First-principles data

HSE06+SOC predicts that the InAs–Al0.1875Ga0.8125Sb heterointerface, strained to AlSb (001) has an electron barrier from the first layer into the second of 0.959 eV, a hole barrier from the first layer into the second of -0.444 eV, a calculated first layer's gap of 0.175 eV and a calculated second layer's gap of 0.691 eV. r²SCAN+rVV10 gives BaScMgBi2 (I-4m2) a bulk modulus of 38 GPa. r²SCAN with HSE06 band edges predicts that N on C's site in B2CS (I-42d) (in the growth that favours it most) has a formation energy with Fermi level in mid gap of 1.82 eV. a dielectric-dependent hybrid+SOC predicts that β-Al1.5Ga0.5O3/β-Al0.5Ga1.5O3 on β-Al0.5Ga1.5O3(−201) (remark: this method failed a lab check: barrier for holes) has a hole barrier from the first layer into the second of -0.351 eV. r2SCAN gives Mn2Fe (Cm) a plasma frequency of 2.53 eV, a rms Fermi velocity of 2.45 ×10⁵ m/s, a resistivity times mean free path of 20.4 ×10⁻¹⁶ Ω m², a lowest plasma frequency of 1.44 eV, a highest plasma frequency of 3.62 eV and a resistivity times mean free path along best axis of 10.4 ×10⁻¹⁶ Ω m². HSE06 gives the La-vacancy pair (La_Hf–Vac_O) in ordered Hf0.5Zr0.5O2 (Pc) (compositionally ordered alloy) a binding energy (positive if they attract) (Fermi level at mid-gap) of 1.17 eV, a binding energy (positive if they attract) (Fermi level at the conduction band's bottom) of 0.33 eV and a binding energy (positive if they attract) (between neutral defects) of 4.12 eV. r²SCAN+rVV10 predicts that Na2HgSnCl6 (R3) has a hole mass (in the ab plane) of 2.1 m_e and a hole mass (along c) of 1.2 m_e. PBEsol predicts that Ti3NbC2N2 (R3m) (-4.5% strain applied along the [11-20] axis) has a volume of 10 Å³/atom. r2SCAN gives Sm3CuSiS7 (P63) a bulk over shear modulus of 1.89, a longitudinal sound speed of 4.99 km/s, a transverse sound speed of 2.78 km/s, a mean sound speed of 3.10 km/s, a Debye temperature of 335 K and a minimum lattice thermal conductivity of 0.77 W/(m K). r²SCAN+rVV10 predicts that Sn0.5In0.3Ge0.2O1.85 glass (remark: a learned potential made the glass) has a harmonic heat capacity (100 K) of 0.164 J/(g K), a harmonic heat capacity (150 K) of 0.243 J/(g K), a harmonic heat capacity (200 K) of 0.305 J/(g K), a harmonic heat capacity (250 K) of 0.352 J/(g K), a harmonic heat capacity (300 K) of 0.387 J/(g K) and a harmonic heat capacity (400 K) of 0.432 J/(g K). r²SCAN+rVV10 predicts that C9H13Cl2N3O (P-1) has a hole mass (at 19° from the normal to the bc plane) of 1.5 m_e and a hole mass (at 13° from [01−1]) of 4.5 m_e. r2SCAN gives Sc2HfCu (P4/mmm) an absorption of a small sphere in water (400 to 700 nm) of 22 μm²/μm³ and an absorption of a small sphere in water (700 to 1350 nm) of 5.4 μm²/μm³. PBEsol predicts that Ti2NbZn (Fm-3m) has a lowest optical phonon at the zone centre (negative if imaginary) of 175.8 cm⁻¹, an electron-phonon coupling constant λ of 0.634 and an electrons' mean free path at 300 K of 2.455 nm. r2SCAN gives ordered BeSe0.5S0.5 (P-4m2) a refractive indices for light polarised (across c) of 2.295 and a refractive indices for light polarised (along c) of 2.295. optB88-vdW gives AlAsSe3 (Cmc21) a volume of 25 Å³/atom. r2SCAN predicts that Eu2PtSi3 (P6/mmm) has a calculated band gap with spin-orbit coupling of 0.00 eV. PBEsol predicts that Ti2Cr2AlGa11 (Fmm2) has a density of 6.967 g/cm³, a mean distance to the nearest neighbour of 2.646 Å, a lattice constant a of 7.485 Å, a lattice constant b of 7.495 Å, a lattice constant c of 16.89 Å and a mean distance from Al to its 12 nearest neighbours of 2.760 Å. r2SCAN gives Ba2Pt6SnP (C2/m) a plasma frequency of 3.38 eV, a rms Fermi velocity of 5.48 ×10⁵ m/s, a resistivity times mean free path of 25.4 ×10⁻¹⁶ Ω m², a lowest plasma frequency of 2.48 eV, a highest plasma frequency of 3.80 eV and a resistivity times mean free path along best axis of 20.3 ×10⁻¹⁶ Ω m². r2SCAN gives Al2NP (Pmn21) (+2% biaxial strain in the (001) plane) a calculated smallest direct gap of 0.651 eV. HSE06 gives CaAg (Cmcm) a volume of 28 Å³/atom. As measured, it has a volume of 27.22 Å³/atom (diffraction). SOGGA11 predicts that Ba2SrS3 (Immm) has a lowest optical phonon at the zone centre (negative if imaginary) of 62.33 cm⁻¹. a thermal average over PBEsol's bands (fitted to HSE06's) predicts that AgZn2GaSe4 (I-42m) has an electrons' conductivity mass on HSE06's bands of 0.134 mₑ. WC gives vanadium(III) oxide (V2O3) (R-3) a density of states within about 0.4 eV of the Fermi level of 0.719 states/eV per atom, a spin polarisation near the Fermi level of 20.86 % and a largest spin moment on one atom of 1.176 μB. Experiment gives V2O3 (phase not stated) an ordered moment of 1.2 μB (for V, antiferromagnetic phase). PBEsol predicts that copper cobalt tin selenide (Cu2CoSnSe4) (I-42m) has a calculated band gap of 0.0 eV.